Cu2ZrO5 in P-1
functional: DFT (r2SCAN)
heat of formation: -1.67 eV atom⁻¹

C18H16N2O4 in P-1, at 4.5 GPa
functional: PBEsol+D3(BJ)
CBM effective mass: 2.37 m₀

amorphous Hf17.7Al6.4Nb5.7Zr3.7O66.6
functional: r²SCAN+rVV10
remark: a learned potential made the glass
⟨Z*⟩ of Al: 3.09 e
⟨Z*⟩ of Hf: 5.03 e
⟨Z*⟩ of Nb: 5.59 e
⟨Z*⟩ of O: -2.39 e
⟨Z*⟩ of Zr: 5.12 e

AsCu3S4 in P-43m, No. 215
functional: DFT (r2SCAN)
imaginary dielectric function ε_2 (interband only) at 0.5 eV: 26
imaginary dielectric function ε_2 (interband only) at 0.75 eV: 13
imaginary dielectric function ε_2 (interband only) at 1 eV: 5.8
imaginary dielectric function ε_2 (interband only) at 1.25 eV: 4.2
imaginary dielectric function ε_2 (interband only) at 1.5 eV: 4.8
imaginary dielectric function ε_2 (interband only) at 2 eV: 6.8

LiSrNb2O6F in I-4m2
functional: DFT (r2SCAN)
in-plane (ab) hole effective mass: 0.99 m₀

Ru2Zn6Ge in C2/m
functional: DFT (r2SCAN)
imaginary dielectric function ε_2 (interband only) at 0.5 eV: 59
imaginary dielectric function ε_2 (interband only) at 0.75 eV: 40
imaginary dielectric function ε_2 (interband only) at 1 eV: 31
imaginary dielectric function ε_2 (interband only) at 1.25 eV: 21
imaginary dielectric function ε_2 (interband only) at 1.5 eV: 20
imaginary dielectric function ε_2 (interband only) at 2 eV: 18

Cs3HSe in Pmmn, No. 59
functional: r²SCAN+rVV10 shifted to the HSE06 gap
static index of refraction (electronic only): 1.95
high-frequency dielectric constant: 3.81
refractive index at 589 nm: 2.06
long-wavelength birefringence: 0.046
birefringence (λ = 589 nm): 0.071
Abbe no.: 11

CoGa4Pd2Y in R-3m, No. 166
functional: DFT (r2SCAN)
shear modulus: 43.9 GPa
Young's modulus: 117 GPa
Poisson's ratio: 0.33
theoretical density: 8.10 g cm⁻³
bulk modulus −V(∂P/∂V): 110 GPa
elastic anisotropy (universal index): 2.0

AgCd2GaSe4 in Cm, No. 8
functional: hybrid DFT (HSE06)
smallest vertical energy difference, up to 5 eV, between the electron band and the next band near the conduction band edge in HSE06: 1.35 eV

C9H8N2O in P21, No. 4
functional: hybrid DFT (HSE06)
theoretical band gap: 3.40 eV

Co6Sn6Ti in P6/mmm, No. 191
functional: DFT (r2SCAN)
DOS at E_F: 0.40 per eV per atom

sulfurous anhydride in Aea2, No. 41, at p = 1 GPa
functional: HSE06+D3
theoretical lowest direct bandgap: 5.072 eV

CoRh3 in Imm2, No. 44
functional: r²SCAN + SOC
Co orbital moment for magnetization along the a axis: 0.086 μ_B
local orbital moment on Co for spin quantisation along the c axis: 0.084 μ_B

BaO8P2Zn2 in P21/c, No. 14, Cl at the O position (Cl_{O}), Wyckoff 4e, fractional coordinates (0.44, 0.65, 0.62), defect formation energy minimized over allowed chemical potentials
functional: r²SCAN with HSE06 band edges
E_form at the VBM (q = +1): -1.62 eV
E_form at the VBM (q = 0): 2.97 eV
E_form at the VBM (q = -1): 5.99 eV

stibioclaudetite (AsO3Sb)
functional: r²SCAN+D4
mean atomic volume: 16.1 A^3/atom
expt.: volume 16.22 Å³/atom (diffraction)

FGaLiO4P in P-1, No. 2
functional: r²SCAN shifted to the HSE06 gap
E_onset (direct absorption, α = 1/μm): 7.61 eV
theoretical E_onset − E_g: 0.94 eV
E_onset (direct absorption, α = 10/μm): 8.35 eV
coefficient of direct absorption for 589 nm light: 0.00 per μm
ideal solar cell efficiency η (thickness L = 0.5 μm, direct absorption): 0.0 %